DFT results

Within vdW-DF-C09, the (100) surface plane of LuB2C (No. 55) (slab thickness = 13.3 Å) is found to have a DOS near EF (about ±0.2 eV) of 0.203 states/eV per atom. Within r2SCAN+U, CoCr2Ti3P6O24 (No. 1) is found to have a ⟨q_Bader⟩(Co) of 1.53 e, a ⟨q_Bader⟩(Cr) of 1.60 e, a ⟨q_Bader⟩(Ti) of 2.48 e, a ⟨q_Bader⟩(P) of 3.90 e and a ⟨q_Bader⟩(O) of -1.48 e. Cr7C3 (heptachromium tricarbide) (No. 62) was studied in PBE, where its ΔHf equals -0.11 eV/atom. Experiment gives it a formation enthalpy of -149.2 kJ/mol (298 K, adiabatic oxygen combustion calorimetry). amorphous As27Te29Se17S27 was studied in r2SCAN+rVV10 (remark: a learned potential made the glass; this method failed its lab check; its conductivities tend to be low), where its κAF(300 K) equals 0.135 W/(m K) and its thermal diffusivity at 300 K equals 0.104 mm²/s. C13H8ClF2NO (No. 2) was studied in r2SCAN+rVV10, where its H–N nearest-neighbor distance equals 1.02 Å, its C–H nearest-neighbor distance equals 1.08 Å, its C–O nearest-neighbor distance equals 1.23 Å, its C–F nearest-neighbor distance equals 1.35 Å, its shortest C–C bond length equals 1.38 Å and its C–Cl nearest-neighbor distance equals 1.73 Å. B2 cesium iodide was studied in LDA, where its Hill-averaged shear modulus GH equals 9.99 GPa, its Young's modulus E in the Hill approximation equals 25.03 GPa, its elastic modulus C11 equals 29.37 GPa, its elastic modulus C12 equals 10.56 GPa and its elastic modulus C44 equals 10.41 GPa. In experiments on it, the shear modulus is 7.37 GPa (CsCl type, 286 K, Hill average from single-crystal constants, ultrasonic pulse), the Young's modulus is 18 GPa, the C11 is 24.46 GPa (CsCl type, single crystal, 298 K, adiabatic), the C12 is 6.7 GPa (300 K) and the C44 is 6.29 GPa (CsCl type, single crystal, 298 K). amorphous Ge34Te20Se46 was studied in r2SCAN+rVV10 (remark: a learned potential made the glass), where its mass density (ρ) equals 4.60 g/cm^3. Hg2GeTe4 (No. 121) was studied in r2SCAN, where its hole eff. mass (directional harmonic avg.) equals 0.172 m_0 and its median of the optical transition energies equals 3.175 eV. Experimentally, Hg2GeTe4 (I-4) has a hole mass of 0.21 m_e (polycrystal, 323 K, density-of-states mass from Seebeck and Hall data). ZrTiCl4Br4 (P2) (1 + 1 superlattice) was studied in r2SCAN+D3(BJ) (remark: doubtful), where its hole eff. mass (directional harmonic avg.) equals 1.560 m_0. Within r2SCAN+U shifted to the HSE06 gap, U3O8 (Ama2) is found to have a refractive index along the a axis at 589 nm of 2.28, a n (E ∥ b, λ = 589 nm) of 2.26 and an index of refraction for c-polarized light (589 nm) of 2.35. Mn8Co (No. 139) was studied in PBEsol (remark: not the ground state; doubtful), where its frequency of the lowest Γ-point optical mode (negative values denote imaginary frequencies) equals 125.0 1/cm. Within r2SCAN+rVV10, the tetragonal ZnGeAs2(101)/tetragonal CdSiAs2(101) interface, coincidence cell 2 is found to have an ideal work of adhesion of 1.57 J/m2, a d_min across the interface of 2.37 Å and an interface dipole of 0.23 eV. Within r2SCAN, Sn5SiGe6 (P3m1) (-1% biaxial strain in the (0001) plane) is found to have an average volume per atom of 27.1 Å^3/atom. A Re interstitial (Re_i) in ReBa2LiN4 (No. 11) was studied in HSE06, where its transition level ε(2+/1+) measured from the VBM equals 1.66 eV and its transition level ε(2+/1+) measured down from the CBM equals 1.16 eV. Within r2SCAN, Na2GeO3 (sodium germanate) (No. 36) (remark: without LO-TO splitting) is found to have a top zone-centre optical mode of 803 1/cm. Within r2SCAN, AlCs3Ge2O7 (No. 15) is found to have an rms displacement of Cs along the a axis at 298 K of 0.140 Å, a r.m.s. amplitude of vibration of cesium parallel to the b axis at 298 K of 0.148 Å, a √⟨u_c²⟩ of Cs at 298 K of 0.147 Å, an rms displacement of Al along the a axis at 298 K of 0.108 Å, a r.m.s. amplitude of vibration of aluminum parallel to the b axis at 298 K of 0.099 Å and a √⟨u_c²⟩ of Al at 298 K of 0.094 Å. Within r2SCAN, ordered Cd0.5Zn0.5S (No. 31) (remark: signs depend on the cell's orientation) is found to have an electronic part of the linear electro-optic coefficient r33 of 1.73 pm/V, an electronic part of the linear electro-optic coefficient r13 of -0.76 pm/V, an electronic part of the linear electro-optic coefficient r23 of -0.72 pm/V, an electronic part of the linear electro-optic coefficient r51 of -0.74 pm/V and an electronic part of the linear electro-optic coefficient r42 of -0.73 pm/V. Within r2SCAN+D3(BJ), NaH4WNS4 (No. 82) is found to have a me* of 0.86 m_0. MgRb2HF3 (No. 71) was studied in HSE06, where its computed Eg (direct) equals 6.75 eV and its computed band gap with SOC equals 6.04 eV. Within r2SCAN, Sn5Al2Ca4 (No. 10) is found to have a density of states at the Fermi energy of 0.27 per eV per atom. VSc3Na3O8 (No. 166) was studied in r2SCAN+U, where its V–O nearest-neighbor distance equals 1.97 Å, its Sc–O nearest-neighbor distance equals 2.10 Å and its Na–O nearest-neighbor distance equals 2.41 Å. Within CHGNet 0.3.0 (machine-learned potential), AlIn3As3Sb (No. 25) (at a pressure of 2 GPa) (remark: doubtful: it relaxed to a cell whose proportions differ from the given one's by over 8%) is found to have an average volume per atom of 27.8 Å^3/atom. Within r2SCAN, CoBiS2 (No. 166) is found to have a DOS at EF with SOC of 0.15 per eV per atom. Within r2SCAN, the (131) surface plane of AlZr3O (No. 63) is found to have a surface energy σ of 1.83 J/m2.